isotropic Eliashberg theory in r2SCAN gives BaAlSi (space group P-6m2) a T<sub>c</sub> (iso. Eliashberg, r2SCAN) of 4.2 K. DFT-PBEsol gives calcium cyanamide (CaCN<sub>2</sub>) (space group R-3m) a lowest zone-centre optic mode frequency (negative when imaginary) of 249.5 cm-1, an average lattice thermal conductivity at room temperature of 15.58 W/(m K), a κ<sub>ph</sub>(300 K) perpendicular to the c axis of 15.67 W/(m K), a c-axis lattice thermal conductivity at room temperature of 15.40 W/(m K) and a Tr(κ<sub>L</sub>)/3 at room temperature with zero isotopic mass variance of 15.79 W/(m K). DFT-r2SCAN gives RhIr (space group P4/mmm) a V/N of 13.9 Å³/atom. DFT-PBEsol predicts that the H<sub>i</sub><sup>0</sup> defect in chromium(III) fluoride (CrF<sub>3</sub>) (space group R-3c) (32-atom supercell) has a maximum change in position of a host atom of 0.279 angstrom. DFT-r2SCAN predicts that Ni3Sn-type La3Al (space group P63/mmc) has a minimum plasma frequency over all directions of 2.96 eV, an intraband plasma frequency maximised over crystal directions of 3.78 eV, a √⟨v_F²⟩ of 3.60 10⁵ m/s, a ρλ of 15.1 10⁻¹⁶ Ω m², a (ρλ)_min (best transport axis) of 13.2 10⁻¹⁶ Ω m² and a worst-axis ρλ product of 21.0 10⁻¹⁶ Ω m². r2SCAN+D3(BJ) gives a 2D slab of MoSeTe (space group P-3m1) (layer count 1) a cleavage energy E<sub>cl</sub> of 0.44 J/m^2. r2SCAN+rVV10 gives KTi2VO6 (space group C2/m, No. 12) a V/N of 13.0 Å³/atom. DFT-r2SCAN gives HfPtBe (space group Pnma) a calculated density of 14.36 g/cc, a decomposition energy ΔE<sub>d</sub> (compound minus competing phases) of -36 meV atom⁻¹, a cohesive energy of the solid of 6.20 eV atom⁻¹ and a N(E<sub>F</sub>) of 0.43 per eV per atom. r2SCAN+D3 predicts that xenotime-type lutetium phosphate has a V/N of 11.4 Å³/atom. When it is measured, the volume is 11.44 Å³/atom (298 K, diffraction). DFT-PBE gives ZnI<sub>3</sub>Br (space group Fddd) a calculated density of 1.38 g/cc, a decomposition energy ΔE<sub>d</sub> (compound minus competing phases) of 3 meV atom⁻¹ and a cohesive energy of the solid of 1.74 eV atom⁻¹. HSE06+D3 predicts that UB2O6 (space group C2/c) has a calculated VBM–CBM gap of 4.92 eV. DFT-r2SCAN predicts that LiHfSn (space group P63/mmc) has a calculated density of 8.89 g/cc, a decomposition energy ΔE<sub>d</sub> (compound minus competing phases) of 42 meV atom⁻¹, a cohesive energy of the solid of 4.13 eV atom⁻¹ and a N(E<sub>F</sub>) of 0.27 per eV per atom. r2SCAN+rVV10, for the best-conducting or the mean polarisation predicts that LiBa<sub>2</sub>Bi<sub>2</sub>Sb (space group I4mm) has a ħω_p of the lowest plasmon (most conductive polarisation or polarisation average) of 11.05 eV. r2SCAN+rVV10 predicts that the (100) surface of Pd2TlPb4Bi (space group Cc) has a surface energy of 0.43 J/m^2. PBE-D3(BJ) predicts that STF-type SiO2 at 309 K and 1.5 bar has an energy relative to quartz of 10.8 kJ/mol per T. DFT-HSE06 predicts that BaCdSnAs2 (space group Cmc21) has a calculated VBM–CBM gap of 0.84 eV. PBEsol, at 300 K with vibrations predicts that Y4PdIn12 (space group Im-3m) has a mean atomic volume at room temperature from the PBEsol functional with lattice vibrations of 23.75 Å³/atom. DFT-PBEsol gives ordered Zr<sub>0.5</sub>Hf<sub>0.5</sub>C (space group P-6m2) a ΔH<sub>f</sub> of -0.80 eV atom⁻¹. DFT-r2SCAN gives LaGdAgSbTe2 (space group Cmcm) a calculated density of 7.18 g/cc, a decomposition energy ΔE<sub>d</sub> (compound minus competing phases) of 71 meV atom⁻¹ and a cohesive energy of the solid of 4.25 eV atom⁻¹. LDA (VWN) gives LaZn (space group Pm-3m) (-1.5% biaxial strain in the (110) plane, other dimensions held) a DOS within ~0.2 eV of E<sub>F</sub> of 0.983 states/eV per atom and a mean carrier speed at the Fermi energy of 4.596 10⁵ m/s. DFT-r2SCAN gives Ra<sub>2</sub>AuAs (space group Fm-3m) a ΔH<sub>f</sub> of -1.01 eV atom⁻¹. DFT-r2SCAN predicts that Pt<sub>2</sub>SBr<sub>2</sub> (space group I-4m2) has an electronic contribution to the dielectric constant from r2SCAN of 7.73. DFT-PBE predicts that Ca<sub>2</sub>As (space group Pnma) has a ΔH<sub>f</sub> of -0.87 eV atom⁻¹. DFT-HSE06 predicts that a 2D slab of chromium diselenide (CrSe<sub>2</sub>) (bilayer, one layer rotated by 180°, Se directly above Se) has a maximum site-projected spin moment of 2.925 μ_B. DD-r2SCANH with spin-orbit coupling gives Ba<sub>2</sub>AgO<sub>2</sub>Cl (space group P-6m2) an excess of the smallest direct bandgap over the fundamental bandgap at the DD-r2SCANH level of 0.28 eV. DFT-r2SCAN predicts that HfCo<sub>3</sub>B (space group Pm-3m) has a calculated density of 10.73 g/cc, a cohesive energy of the solid of 5.65 eV atom⁻¹ and a N(E<sub>F</sub>) of 0.25 per eV per atom. DFT-r2SCAN predicts that YMnSi (space group Pnma) has a V/N of 19.2 Å³/atom. LAK predicts that ScGe<sub>2</sub>InTe<sub>5</sub> (space group P3m1) (remark: doubtful) has a DOS within ~0.2 eV of E<sub>F</sub> of 0.098 states/eV per atom. DFT (LDA) predicts that a 2D slab of Ta<sub>3</sub>VSe<sub>8</sub> (space group C2/m) (layer count 1) has an E<sub>vac</sub> − E<sub>F</sub> of 5.21 eV. DFT-PBEsol gives c-boron arsenide (biaxial ε<sub>∥</sub> = +1.5%, (001) plane) a hole eff. mass (directional harmonic avg.) of 0.219 m_e, a strain-induced change in total energy of 5.695 meV atom⁻¹ and an average in-plane stress (tensile positive) of 4.410 GPa. DFT-PBEsol gives YScInN<sub>3</sub> (space group P3m1) a V/N of 12.6 Å³/atom. r2SCAN+D4 gives LiGeI3 (space group P3m1) an E<sub>exf</sub> of 11.9 meV/Å².